Crystal; Symmetry; System; Functional; Remark; Result; measured
PdSeO3; C2/m; at 300 K; r2SCAN+rVV10; -; "lattice thermal conductivity (κl) along [100] 3.3 W/m-K; κph ∥ b 7.9 W/m-K; lattice thermal conductivity along [001] 2.2 W/m-K"; -
V3O4F2; P-1; -; r2SCAN+U; -; "mean Bader charge on vanadium atoms 2.08 e; mean Bader charge on oxygen atoms -1.17 e; mean Bader charge on fluorine atoms -0.78 e"; -
La2O2(O2); C2/m; neutral La vacancy, La-rich; DFT-r2SCAN; -; "formation energy before relaxation 14.77 eV; ΔM_net 3 μ_B"; -
Ti4CoCuAl4; P4mm; (2,2) superlattice; DFT-r2SCAN; -; average volume per atom 14.7 Å³ per atom; -
Ba2(C3O3N3)(OCN); P-1; holes; HSE06 with spin–orbit coupling; The holes are so heavy that they may hop rather than move in bands, which the calculation assumes; "S (600 K, doping 1e+18 cm⁻³) 779 μV/K; S (600 K, doping 1e+19 cm⁻³) 581 μV/K; S (600 K, doping 1e+20 cm⁻³) 382 μV/K; S (600 K, doping 1e+21 cm⁻³) 182 μV/K"; -
Zr2SnSSe5; Cm; (001) in-plane biaxial strain of +0.8%; rev-vdW-DF2; -; "energy relative to the unstrained structure 1.046 meV/atom; avg. in-plane stress (+ = tension) 0.872 GPa"; -
SmPd2Ga2; I4/mmm; -; DFT-r2SCAN; -; maximum phonon energy 29 meV; -
anticotunnite Li2O; -; -0.75% uniaxial strain parallel to [001]; mBJ; doubtful: the differences between the cells may be largely numerical noise or rounding; effective mass of electrons 0.84 m0; -
P3N5; P2_1; -; the learned potential PET-MAD, at its own relaxed structure and not DFT's; -; "volume after relaxation with a machine learning potential 10.96 Å³ per atom; formation energy from a machine learning potential at its own optimized geometries -0.284 eV atom⁻¹; formation energy with respect to competing phases, with relaxations and energies from the same ML interatomic potential 122 meV/atom"; "P3N5 (Imm2): volume 9.25 Å³/atom (diffraction); P3N5 (phase not stated): formation enthalpy -71.4 kcal/mol, or -0.387 eV/atom (298 K)"
B3 BeSe; -; -; LAK; -; average volume per atom 17.6 Å³ per atom; -
CuMgCr4Se8; F-43m; at 600 K; DFT-r2SCAN; "metallic, and in good metals electrons carry most of the heat; the lattice part leaves out scattering by electrons, so may be too high"; "lattice thermal conductivity 3.7 W/m-K; monoisotopic lattice thermal conductivity 3.7 W/m-K; κ_lat (grain size 100 nm) 2.3 W/m-K; thermal diffusivity α (lattice only) 1.9 mm²/s; isochoric volumetric heat capacity 1.94 MJ/(m³ K); heat-capacity-weighted anharmonic phonon linewidth as a percentage of frequency 2.4"; -
Ta6Nb5Al; Immm; -; DFT-r2SCAN; -; resistivity–mean free path product along the worst axis 17.4 ×10⁻¹⁶ Ω m²; -
K2CoF5; Pmmm; -; r2SCAN+U shifted to the HSE06 gap; -; "index of refraction for a-polarized light (589 nm) 1.45; index of refraction for b-polarized light (589 nm) 1.48; refractive index n in the crystallographic c direction at λ = 589 nm 1.48"; -
CrRh6Au; P4/mmm; -; DFT-PBEsol; -; bulk elastic modulus 270 GPa; -
CaMoO4; I4_1/amd; electron transport; r2SCAN with spin–orbit coupling; -; "S (300 K, doping 1e+18 cm⁻³) -520 μV/K; S (300 K, doping 1e+19 cm⁻³) -323 μV/K; S (300 K, doping 1e+20 cm⁻³) -144 μV/K; S (300 K, doping 1e+21 cm⁻³) -38 μV/K"; -
Sr2MnNbO6; I4/m; -; r2SCAN+U; -; "absolute value of eQV_zz/h at the manganese nucleus 52.5 MHz; highest NQR transition frequency for Mn 15.7 MHz; EFG Vzz (Nb) 6.35 ×10²¹ V/m²; (Vxx − Vyy)/Vzz at the Nb site 0.01; absolute value of eQV_zz/h at the niobium nucleus 49.1 MHz; highest NQR transition frequency for Nb 8.19 MHz"; -
BaFe2Ge2; I4/mmm; -; DFT-r2SCAN; -; "density ρ 6.04 g/cm3; signed distance to the hull of all other phases (positive above) 149 meV/atom; cohesive energy 4.06 eV atom⁻¹; Fermi-level density of states 0.16 per eV per atom"; -
TiMn2Pt; P4/mmm; neutral Ti monovacancy (VTi), Ti-rich conditions; DFT-r2SCAN; -; "formation energy before relaxation 2.39 eV; ΔM_net 3.6 μ_B"; -
InSbSe2; R-3m; -; r2SCAN with spin–orbit coupling; The undoped crystal's own electrons and holes change the coefficient by 10 μV/K or more up to 10²⁰ per cm³ at 300 K, up to 10²⁰ at 600 K and up to 10²⁰ at 900 K, and the second set's often at heavier doping and lower temperature too. Those values hang on the overlap, and on giving electrons and holes the same relaxation time. r2SCAN can close a real gap. HSE06 gives these bands no gap; "intrinsic Seebeck coefficient along the a axis at 300 K -14 μV/K; intrinsic Seebeck coefficient along the a axis at 600 K 8 μV/K; intrinsic Seebeck coefficient along the a axis at 900 K 18 μV/K; intrinsic Seebeck coefficient along the c axis at 300 K 47 μV/K; intrinsic Seebeck coefficient along the c axis at 600 K 65 μV/K; intrinsic Seebeck coefficient along the c axis at 900 K 60 μV/K"; -
Fe2Pt; I4_1/amd; -; DFT-r2SCAN; -; "maximum atomic magnetic moment μ_max 3.14 μ_B; saturation magnetization 1.85 T; absolute spin polarisation at the Fermi level 60 %; E(lowest non-FM order) − E(FM) 78 meV per magnetic atom"; -
Ba2SrSnSe4; P2/m; -; r2SCAN+rVV10; -; "NN Sn–Se separation 3.11 Å; NN Sr–Se separation 3.13 Å; NN Ba–Se separation 3.25 Å"; -
Ba2LaFeO6; Fm-3m; -; HLE16; "not the ground state; doubtful"; effective mass of electrons 0.41 m0; -
ZrGeF6; Fm-3m; -; DFT-r2SCAN; has imaginary modes; "electronic part of the relative permittivity (εel) 2.38; lattice contribution to the static dielectric constant 34.6; refractive index (RI) 1.54; optical anisotropy Δn 0.000; below-bandgap Fresnel reflectance 0.046; high-frequency polarizability α∞ 11.6 Å³ per formula unit"; -
Na(H3PO4)(HSO4); P2_1; (001)-oriented surface, O-terminated, with Na beneath, from the bulk band edges; r2SCAN+rVV10; -; surface ionization energy 7.87 eV; -